HSE06+BSE run on A-type yttria finished: refractive index n at 589 nm with electron-hole interaction = 2.164; vs experimental value: Y2O3 (Ia-3): refractive index 1.89 (polycrystal, at 1060 nm)
HSE06+BSE run on cubic CaZrO3 (Pm-3m) finished: refractive index n at 589 nm with electron-hole interaction = 2.218; vs experimental value: CaZrO3 (orthorhombic perovskite, Pnma): refractive index 2.05 (at 589 nm, least principal value)
HSE06+BSE run on orthorhombic Mg2ZnO3 (Immm), +1.6% [001] uniaxial strain finished: refractive index n at 589 nm with electron-hole interaction = 1.958
G0W0+BSE run on tetragonal Cu2ZnI4 (I-42m), +2% [100] uniaxial strain finished: refractive index n at 589 nm with electron-hole interaction = 2.506
HSE06+BSE run on monoclinic TlCdFBr2 (P21/m), +1% (001) biaxial strain, out-of-plane dimension fixed finished: refractive index n at 589 nm with electron-hole interaction = 2.240
HSE06+BSE run on trigonal CsK2Br3 (P-3m1) finished: refractive index n at 589 nm with electron-hole interaction = 1.811